[r²SCAN] Ba2InAlO5 in P63/mmc (remark: has imaginary modes; without LO-TO splitting): top optical phonon = 1034 cm-1
[r²SCAN] V5Mn3 in P4/mmm, tetragonal: reflectance at 589 nm = 62.43 %, refractive index at 589 nm = 4.664, extinction coefficient at 589 nm = 4.193, refractive index at 193 nm = 0.642, extinction coefficient at 193 nm = 2.665
[r2SCAN+U] α-Cr2O3: mean Bader basin volume (Cr) = 7.7 Å³, mean Bader basin volume (O) = 11.1 Å³
[r2SCAN+rVV10] K2NaGaP2 in Ibam, orthorhombic: electron mass (along c) = 0.55 m_e, electron mass (along a) = 0.92 m_e, electron mass (along b) = 0.92 m_e
[r²SCAN] SrPt4Ga2Al in R-3m, rhombohedral: absorption of a small sphere in water (400 to 700 nm) = 24 μm²/μm³, absorption of a small sphere in water (700 to 1350 nm) = 4.1 μm²/μm³
[r²SCAN] ordered YPd2In0.5Al0.5 in P-3m1, trigonal: plasma frequency = 5.06 eV, rms Fermi velocity = 5.94 ×10⁵ m/s, resistivity times mean free path = 12.3 ×10⁻¹⁶ Ω m², lowest plasma frequency = 3.99 eV, highest plasma frequency = 5.51 eV, resistivity times mean free path along best axis = 10.5 ×10⁻¹⁶ Ω m²
[r²SCAN] ScNbMoGa in P4mm, tetragonal, +1% biaxial strain in the (110) plane, other dimensions held (remark: without LO-TO splitting): top optical phonon = 262 cm-1
[r2SCAN+rVV10] Li4Sr3Sb4 in Immm, orthorhombic: states at the Fermi level = 0.096 per eV per atom
[r²SCAN] ScTiNiSi2 in C2/m, monoclinic (remark: metallic, and in good metals electrons carry most of the heat): bulk over shear modulus = 1.72, longitudinal sound speed = 7.47 km/s, transverse sound speed = 4.28 km/s, mean sound speed = 4.75 km/s, Debye temperature = 576 K, minimum lattice thermal conductivity = 1.5 W/(m K)
[r2SCAN+rVV10] C2/m Ni3Sn4(20-1) on P21/m MoTe2(001): work of separation = 0.754 J/m², shortest distance across = 2.54 Å, contact potential = -0.311 eV
[r²SCAN] RbC2N7O6 in P-1, triclinic: mean Bader charge (Rb) = 0.92 e, mean Bader charge (C) = 0.84 e, mean Bader charge (N) = -0.01 e, mean Bader charge (O) = -0.43 e
[G₀W₀@r2SCAN] cubic MgO2, start: r²SCAN: least direct gap by G0W0 from r2SCAN = 8.29 eV, excess of the least direct gap over the band gap by G0W0 from r2SCAN = 0.13 eV; vs lab value: MgO2 (Pa-3): optical gap 4.41 eV (nanostructure, UV-Vis absorption)
[r2SCAN+U] CrPaAsO6 in P-31c, trigonal: states at the Fermi level per eV per atom of its element (Cr 3d) = 0.11, states at the Fermi level per eV per atom of its element (Pa 6d) = 0.017, states at the Fermi level per eV per atom of its element (Pa 5f) = 0.063, states at the Fermi level per eV per atom of its element (As 4s) = 0.17, states at the Fermi level per eV per atom of its element (As 4p) = 0.002, states at the Fermi level per eV per atom of its element (O 2p) = 0.048
[r2SCAN+U] BaCo2(PO4)2 in R-3, rhombohedral, at 300 K: lattice thermal conductivity within one 100 nm grain (a) = 3.7 W/(m K), lattice thermal conductivity within one 100 nm grain (b) = 3.7 W/(m K), lattice thermal conductivity within one 100 nm grain (c) = 1.4 W/(m K)
[GGA-PBEsol] MgS in F-43m, cubic: mean electronic relative permittivity = 4.144, long-wavelength refractive index (mean over directions) = 2.036, birefringence (extraordinary less ordinary index) = 0.000; vs lab value: MgS (B1, Fm-3m): refractive index 2.271 (at 589 nm); MgS (rock-salt, Fm-3m): electronic permittivity 5.11
[r²SCAN] BaPtGa6 in P4/mmm, tetragonal: plasma frequency = 4.88 eV, rms Fermi velocity = 8.21 ×10⁵ m/s, resistivity times mean free path = 17.6 ×10⁻¹⁶ Ω m², lowest plasma frequency = 3.08 eV, highest plasma frequency = 5.57 eV, resistivity times mean free path along best axis = 13.7 ×10⁻¹⁶ Ω m²
[r2SCAN+rVV10] Li2ZrBr6 in P-31m: mean Bader charge (Li) = 0.91 e, mean Bader charge (Zr) = 2.28 e, mean Bader charge (Br) = -0.68 e
[HSE] Ga3PAs2 in P3m1, trigonal (remark: doubtful: it includes the strain energy of another functional's geometry): energy of formation = -0.47 eV/atom
[r2SCAN+U] rutile-type VF2, at 600 K: frequency below which heat is carried in 100 nm grains (50%) = 113 cm-1, frequency below which heat is carried in 100 nm grains (90%) = 243 cm-1
[WC] SrRuFeO6 in P-31c, trigonal, -4.5% biaxial strain in the (0001) plane (remark: doubtful): net moment = 0.00 μB/atom
[r2SCAN+rVV10] Fr4USe4 in I-42m: energy above hull = 48 meV/atom, density = 5.84 g/cm³, formation energy with spin-orbit coupling = -1.355 eV/atom
[r²SCAN] TiAl6 in C2/m, monoclinic, neutral Al-site vacancy (next to 10 Al and 2 Ti), 56-atom cell: density of states within about 0.4 eV of the Fermi level = 0.594 states/eV per atom
[r²SCAN] Co3RuS8 in R-3, rhombohedral: volume = 14.3 Å³/atom
[r2SCAN+rVV10] BiPaSe4 in P2/m, monoclinic: field gradient Vzz (Bi) = 12.8 ×10²¹ V/m², field gradient's asymmetry (Bi) = 0.35, quadrupole coupling size (Bi) = 131 MHz, highest NQR line (Bi) = 21.6 MHz, field gradient Vzz (Pa) = 18.0 ×10²¹ V/m², field gradient's asymmetry (Pa) = 0.03
[PBEsol+DMFT] La2CrMoO8 in C2, +2% uniaxial strain along [001]: largest lasting moment of a d shell in the paramagnet = 1.844 μB, largest instantaneous moment of a d shell = 2.237 μB
[r2SCAN with HSE06 band edges] ErBi2O4Cl in P4/mmm, tetragonal, O-on-Cl antisite (remark: 4f levels left out): transition level above valence band (+1/0) = 0.87 eV, transition level below conduction band (+1/0) = 1.58 eV, transition level above valence band (0/-1) = 0.96 eV, transition level below conduction band (0/-1) = 1.49 eV
[r²SCAN] CdSiAsP in I2_12_12_1, orthorhombic (remark: signs depend on the cell's orientation): second-harmonic coefficient (d14) = -97.2 pm/V
[r²SCAN] SrLaSn6 in P4/mmm, tetragonal: interband ε2 (0.5 eV) = 83, interband ε2 (0.75 eV) = 77, interband ε2 (1 eV) = 70, interband ε2 (1.25 eV) = 49, interband ε2 (1.5 eV) = 38, interband ε2 (2 eV) = 19
[r2SCAN+rVV10] LaEuTe4 in P4mm: magnetisation = 0.41 T, spin polarisation at Fermi level = 79 %
[r2SCAN shifted to the HSE06 gap] Sr6MnN5 in P63/mcm: refractive index at 589 nm (across c) = 2.67, refractive index at 589 nm (along c) = 3.19
[r2SCAN with HSE06 band edges] NaBa4Sb3O12 in Im-3m, N on O's site, site 12d at 0.25 0 0.5: unpaired electrons (charge +1) = 2, unpaired electrons (charge 0) = 1, unpaired electrons (charge -1) = 0.00
[r2SCAN with HSE06 band edges] ScAlCO in P6_3mc, hexagonal, C-site vacancy, in the growth that favours it most (remark: further charges may be stable): formation energy with Fermi level in mid gap = 1.42 eV